Simulation summary

Formula, Space group, Case, Method, Remark, Result, experiment
Zn₂InPN₄, "I4̄, No. 82", -, GGA-PBEsol, -, "lowest zone-centre optic mode frequency (negative when imaginary) 148.8 cm^-1; orientationally averaged electronic relative permittivity ε_r,∞ 5.983; directionally averaged long-wavelength refractive index 2.446", -
anglesite (PbSO₄), -, -, GGA-PBEsol, -, high-frequency dielectric constant 3.83, -
Fr2SrF4, I4/mmm, -, r2SCAN shifted to the HSE06 gap, -, photon energy hν at the 1 per micron onset of direct absorption 7.31 eV; computed absorption onset energy minus bandgap 0.26 eV; photon energy hν at the 10 per micron onset of direct absorption 8.51 eV; α at 589 nm (direct transitions only) 0.00 per μm; photovoltaic efficiency limit of a 0.5 μm film from direct optical transitions 0.0 %, -
RhSbP (010), "P2₁/c, No. 14", "SbP-terminated, with Rh beneath", r²SCAN, -, E_surf 1.22 J/m^2, -
BaSr₂Y₆O₁₂ (101̄0), "P6̄, No. 174", "O-terminated, with O and Sr beneath, from the bulk band edges", r²SCAN, -, CBM depth below vacuum 2.04 eV, -
rutile GeO₂, -, -, r²SCAN, -, specific heat (300 K) 0.490 J/(g K), -
glassy O₆₀Sr₂₀Ti₂₀, -, missing O atom (v_O), HSE, this method failed its lab check; a learned potential made the glass, site-to-site standard deviation of the ε(+2/+1) transition level relative to the valence band maximum 0.22 eV, -
ST12 Ge, -, -, r²SCAN, -, mean atomic volume 20.9 Å3/atom, volume = 20.45 Å³/atom (diffraction)
Pb₄ZnTiNb₂O₁₂, "Pm, No. 6", -, r²SCAN, -, average Bader volume of Pb 20.4 Å³; average Bader volume of Zn 8.9 Å³; average Bader volume of Ti 7.2 Å³; average Bader volume of Nb 9.4 Å³; average Bader volume of O 12.9 Å³, -
SmRh(100) (Pm3̄m) on a CaO(100) (Fm3̄m) substrate, -, -, r2SCAN+rVV10, -, smallest cross-interface atomic separation 2.15 Å; dipole potential step across the interface 2.41 eV, -
glassy (Li₂O)₀.₃(GeO₂)₀.₇, -, -, r2SCAN+rVV10, a learned potential made the glass; this method failed its lab check; its conductivities tend to be low, harmonic (Allen-Feldman) thermal conductivity at 100 K 0.423 W m-1 K-1; harmonic (Allen-Feldman) thermal conductivity at 150 K 0.580 W m-1 K-1; harmonic (Allen-Feldman) thermal conductivity at 200 K 0.684 W m-1 K-1; harmonic (Allen-Feldman) thermal conductivity at 250 K 0.755 W m-1 K-1; harmonic (Allen-Feldman) thermal conductivity at 400 K 0.868 W m-1 K-1; harmonic (Allen-Feldman) thermal conductivity at 500 K 0.903 W m-1 K-1, -
BiSb₃Te₆, "Cm, No. 8", Te-on-Bi antisite defect (Te_Bi), r2SCAN+rVV10 with HSE06 band edges, -, ε(+1/0) − E_v 0.42 eV; E_c − ε(+1/0) 0.10 eV, -
NiSeO₃, "Pnma, No. 62", evaluated at temperature T = 600 K, r2SCAN+U, -, median MFP of heat-carrying phonons 9.5 nm; median speed of heat-carrying phonons 3.0 km s⁻¹; median phonon scattering time for heat-carrying modes 2.9 ps, -
RhAgSn4, I4/mcm, -, r²SCAN, -, unscreened free-electron (Drude) plasma energy 3.41 eV; minimum unscreened plasma energy over polarizations 2.83 eV; lowest plasmon energy 13.47 eV; plasmonic quality factor −ε_1/ε_2 at 633 nm 0.13; α_s (opaque sample) 36 %; VLT (10 nm film) 16 %, -
Cu2ZnI4, I-42m, -, r²SCAN, -, computed band gap E_g 2.13 eV, "Cu2ZnI4 (I-42m): band gap = 3.1 eV (film, optical absorption)"
CaInBr₃, "Cmcm, No. 63", hole-type charge carriers, r2SCAN + SOC, -, S at carrier concentration 1e+18 cm⁻³ and T = 300 K 549 uV/K; S at carrier concentration 1e+19 cm⁻³ and T = 300 K 353 uV/K; S at carrier concentration 1e+20 cm⁻³ and T = 300 K 171 uV/K, -